Calculated properties

Compound & Space group & Case & Functional & Remark & Result & measured \\
\hline
KCuZrS3 & Cmcm & - & HSE06 with spin–orbit coupling & - & undoped Seebeck coefficient with scattering by density of states (900 K) 461 μV/K & - \\
Rh$_{2}$IrIn$_{4}$ & R$\bar{3}$m & - & DFT (r2SCAN) & - & formation energy -0.39 eV/atom & - \\
Ca$_{2}$Mn(BO$_{3}$)$_{2}$ & P$\bar{1}$ & - & r²SCAN+U & - & hole mass (at 8° from [101]) 13 m_e; hole mass (at 23° from [011]) 33 m_e & - \\
GaTaO4 & C2/m & - & DFT (r2SCAN) & - & density 7.01 g/cm³; energy above competing phases 11 meV/atom; cohesive energy 6.37 eV/atom & - \\
BaPd$_{4}$In$_{6}$ & I$\bar{4}$2m & - & DFT (r2SCAN) & - & width of hyperbolic range 0.00 eV; mean interband ε2 from 800 to 2500 nm 30 & - \\
Zr$_{3}$AlC & Pm$\bar{3}$m & - & DFT (r2SCAN) & - & density of states within about 0.2 eV of the Fermi level 0.431 states/eV per atom & - \\
Y$_{4}$Pd$_{3}$Cu & Pmm2 & - & DFT (r2SCAN) & - & plasma energy (a) 4.2 eV; plasma energy (b) 5.0 eV; plasma energy (c) 3.1 eV & - \\
Pd$_{6}$Cu$_{2}$B & Fm$\bar{3}$m & - & SCAN & - & density of states within about 0.2 eV of the Fermi level 0.534 states/eV per atom & - \\
IrTeSe & Pnma & (201) slab & r²SCAN+rVV10 & may be polar & surface energy 0.90 J/m2 & - \\
WMnRh$_{2}$ & P4/mmm & - & DFT (r2SCAN) & - & magnetisation 0.54 T; spin polarisation at Fermi level -37 % & - \\
CdZn3S4 & I-42m & - & DFT-PBEsol & - & shear modulus (Hill average) 28.84 GPa; Young's modulus (Hill average) 76.55 GPa; elastic constant C11 97.40 GPa; elastic constant C12 62.44 GPa; elastic constant C13 62.36 GPa & - \\
MgNi$_{4}$Au & F$\bar{4}$3m & - & DFT (r2SCAN) & - & plasma frequency 4.43 eV; rms Fermi velocity 3.75 ×10⁵ m/s; resistivity times mean free path 10.6 ×10⁻¹⁶ Ω m²; spin polarisation of current 14 % & - \\
AlW$_{3}$ & Immm & - & MACE-MPA-0 (machine-learned potential) & - & formation energy 0.02 eV/atom & - \\
Mg$_{4}$PtSi$_{2}$ & R$\bar{3}$m & - & DFT (r2SCAN) & - & bulk modulus 68 GPa & - \\
MgAuF$_{6}$ & C2/c & - & DFT (r2SCAN) & - & electrons per atom (filled shells, Au 5d) 8.3; band centre from the valence band top (filled shells, Au 5d) -4.80 eV; electrons per atom (filled shells, F 2p) 5.6; band centre from the valence band top (filled shells, F 2p) -3.35 eV & - \\
Zn2Mn3O8 & C2/m & - & r²SCAN+U & - & elastic constant (C44) 96.0 GPa; elastic constant (C55) 58.6 GPa; elastic constant (C66) 16.2 GPa; elastic constant (C15) 21.8 GPa; elastic constant (C25) -10.6 GPa; elastic constant (C35) -37.9 GPa & - \\
NbMo$_{3}$B$_{5}$ & Cmcm & - & DFT (r2SCAN) & - & density 8.07 g/cm³; energy above competing phases 9 meV/atom; states at Fermi level 0.35 per eV per atom & - \\
Ba2In2O5 & Ima2 & - & DFT (r2SCAN) & - & energy above hull 1 meV/atom; cohesive energy 4.88 eV/atom; density 6.33 g/cm³ & - \\
InS (indium(II) sulfide) & Pnnm & - & hybrid DFT (HSE06) & - & calculated least direct gap 2.65 eV; density 4.77 g/cm³; energy above competing phases 18 meV/atom & smallest direct gap = 2.58 eV (orthorhombic, single crystal, 10 K, optical absorption), density = 5.18 g/cm³ \\
WO$_{3}$ (tungstic oxide) & P2$_{1}$/c & - & DFT (r2SCAN) & - & shear modulus 48 GPa; Young's modulus 108 GPa & - \\
TaGaAl$_{2}$ & I4/mmm & - & DFT-PBEsol & - & formation energy -0.32 eV/atom & - \\
BiNbO$_{4}$ (bismuth orthoniobate) & Cmc2$_{1}$ & - & DFT-PBEsol & - & calculated band gap 2.28 eV & BiNbO4 (phase not stated): band gap = 2.6 eV \\
Sr$_{2}$Ni$_{3}$CuSi$_{2}$ & P3m1 & (0001) slab, outermost layer half a layer of Sr, subsurface Ni & DFT (r2SCAN) & - & work function 2.38 eV & - \\
Y$_{4}$CoSi$_{2}$ & Pm & - & DFT (r2SCAN) & - & formation energy -0.59 eV/atom & - \\
Hf$_{5}$Ru$_{4}$Cu & P4/mmm & - & DFT (r2SCAN) & - & formation energy -0.71 eV/atom & - \\
MgMnV(PO$_{4}$)$_{2}$F$_{2}$ & P1 & - & hybrid DFT (HSE06) & - & sizes of the largest moments within atomic spheres (Mn) 4.12 μB; sizes of the largest moments within atomic spheres (V) 0.78 μB & - \\
ScWMn$_{4}$ & F$\bar{4}$3m & - & DFT (r2SCAN) & - & shear modulus 73.7 GPa; Young's modulus 175 GPa; Poisson ratio 0.19; density 8.41 g/cm³; hydrostatic bulk modulus 93.1 GPa; universal anisotropy index 0.03 & - \\
Tl$_{4}$CdV$_{5}$O$_{15}$Cl & P4 & - & DFT (r2SCAN) & - & quadrupole coupling size (Cl) 15.0 MHz; highest NQR line (Cl) 7.48 MHz & - \\
ZnBe$_{7}$O$_{8}$ & Cmc2$_{1}$ & - & DFT (r2SCAN) & - & shear modulus 136 GPa; Young's modulus 336 GPa & - \\
HfMo$_{2}$ & Fd$\bar{3}$m & - & DFT (r2SCAN) & - & interband ε2 (0.5 eV) 22; interband ε2 (0.75 eV) 21; interband ε2 (1 eV) 38; interband ε2 (1.25 eV) 43; interband ε2 (1.5 eV) 46; interband ε2 (2 eV) 40 & - \\
Hf$_{3}$Ni$_{3}$As$_{4}$ & I$\bar{4}$3d & - & r²SCAN shifted to the HSE06 gap & - & direct absorption at 589 nm 50 per μm; efficiency of an ideal solar cell 0.5 μm thick by direct absorption 27.9 % & - \\
BaMg$_{2}$Sn$_{2}$ & P4/nmm & (100) slab, 9.7 Å thick film & BEEF-vdW & doubtful: it includes the strain energy of another functional's geometry & surface energy 0.66 J/m2 & - \\